Simulation summary

| Crystal | Symmetry | System | Functional | Remark | Result | measured |
|---|---|---|---|---|---|---|
| tetragonal BaVHO2 | P4/mmm | - | DFT (r2SCAN) | - | magnetization M 0.00 μB/atom | - |
| ScMgGe | Pnma | - | DFT (r2SCAN) | - | maximum local moment m_max 0.21 μB; magnetisation μ0M 0.09 T; absolute DOS spin polarization at EF 11 %; FM stabilisation energy against the most favourable competing order 6 meV per magnetic atom | - |
| RaBe2SeBr4 | P-421m | - | hybrid DFT (HSE06) | - | calculated band gap 3.81 eV | - |
| D022 TiAl3 | - | - | DFT (PBE) | - | DOS within ~0.2 eV of EF 0.435 states/eV per atom; average electron speed at the Fermi level 4.646 10⁵ m/s | - |
| LiAl7 | Fm-3m | - | time-dependent r²SCAN | - | TDDFT principal electron energy-loss peak position 15.1 eV | - |
| tetragonal CsTlTe2 | I-4m2 | - | DFT (r2SCAN) | - | formation enthalpy -0.66 eV atom⁻¹ | - |
| KNaC2 | P213 | - | DFT (r2SCAN) | - | magnetization M 0.00 μB/atom | - |
| anti-Ruddlesden-Popper Sr4Sb2O | I4/mmm | - | DFT (PBEsol) | - | electron effective mass m* 0.20 m_e | - |
| monoclinic Bi3CoRu3O13 | Cm | - | DFT (r2SCAN) | - | magnetization M 0.10 μB/atom | - |
| monoclinic VO2 | P2_1/c | - | r²SCAN+U | - | mass per unit volume 4.16 g/cm³ | density = 4.65 g/cm³ |
| double perovskite Ba2LuTaO6 | - | - | HSE06, on the structure from r²SCAN, of the electrons alone, at long wavelengths | - | refractive index from the HSE06 hybrid functional 2.026; Δn (HSE06) 0.000 | - |
| trigonal AgC2N3 | P3_121 | - | r²SCAN+rVV10 | - | volume per atom 13.3 Å3/atom | AgC2N3 (Pnma): volume = 14.53 Å³/atom (diffraction) |
| rhombohedral ScInN2 | R3m | - | MACE-MPA-0+D3(BJ) (machine-learned potential) | - | lowest zone-center optical phonon frequency (negative if imaginary) 97.66 cm-1 | - |
| Ca2CdWO6 | P21/c | - | r²SCAN, averaged at 300 K | - | average effective mass of holes 4.88 m_e | - |
| NbMnSb | F-43m | - | DFT (r2SCAN) | - | mass per unit volume 7.96 g/cm³; cohesive energy Ec 4.22 eV atom⁻¹; total density of states (TDOS) at EF 0.341 per eV per atom | - |
| tetragonal Hf(AsO4)Cl | P4/n | - | DFT (r2SCAN) | - | volume per atom 16.7 Å3/atom | - |
| hexagonal KMgAs | P6_3/mmc | - | r²SCAN+rVV10 | without LO-TO splitting | maximum zone-center phonon frequency (no LO-TO splitting) 311 cm-1 | - |
| α-GeTe | R3m | - | B3PW91 | - | calculated band gap 1.22 eV | band gap = 0.6 eV (distorted rock salt) |
| HfZr2CN2 | P-3m1 | - | DFT (PBE) | - | DOS within ~0.2 eV of EF 0.282 states/eV per atom | - |
| hexagonal Ti2AlB | P6_3/mmc | on the lattice of Ti2AlC | BLYP | - | DOS within ~0.2 eV of EF 0.699 states/eV per atom | - |
| tetragonal UFeNiSi2 | P4/nmm | - | DFT (r2SCAN) | - | formation enthalpy -0.56 eV atom⁻¹ | - |
| tetragonal MnPbAs | P4/nmm | - | DFT (PBE) | - | calculated band gap 0.00 eV | - |
| monoclinic Ba3P14 | C2 | - | r²SCAN+rVV10 | - | ΔE vs. competing phases 90 meV per atom | - |
| orthorhombic RbGd2AgS4 | Cmcm | - | r²SCAN+rVV10 | - | formation enthalpy -1.83 eV atom⁻¹ | - |
| CsRuCuAs2 | I-4m2 | compare: mixture | BEEF-vdW against the same mixture | - | ΔE vs. competing-phase mixture (BEEF-vdW) 72 meV per atom | - |
| In2ZrBr6 | Fm-3m | - | hybrid DFT (HSE06) | - | calculated band gap 3.57 eV | - |
| orthorhombic CsRbP3 | Fmmm | - | DFT (r2SCAN) | - | mass per unit volume 3.00 g/cm³; ΔE vs. competing phases 1 meV per atom; cohesive energy Ec 2.91 eV atom⁻¹ | - |
| Zn in Al4Ga32N36 | - | - | VASP (HSE06 on PBE+U geometries) | - | nonradiative hole capture barrier 0.129 eV; log₁₀ of the hole capture rate constant -5.85 cm³/s | - |
| cubic Th3As4 | I-43d | temperature: 600, bands: hse06, carriers: holes, doping: 19 | phonons at Γ and the response to a field (r²SCAN) | - | static permittivity entered in the AMSET transport calculation 34.1; effective polar phonon frequency in energy units 24 meV | - |
| hexagonal WMoTe4 | P-6m2 | - | HSE06+D3 | - | calculated min. direct gap 1.33 eV; mass per unit volume 9.52 g/cm³ | - |
| orthorhombic In2GaN3 | Immm | - | DFT (PBEsol) | without LO-TO splitting | maximum zone-center phonon frequency (no LO-TO splitting) 538 cm-1 | - |
| monoclinic LiCu3S2 | P2_1 | - | DD-r²SCANH with spin-orbit coupling | - | calculated band gap 1.44 eV | - |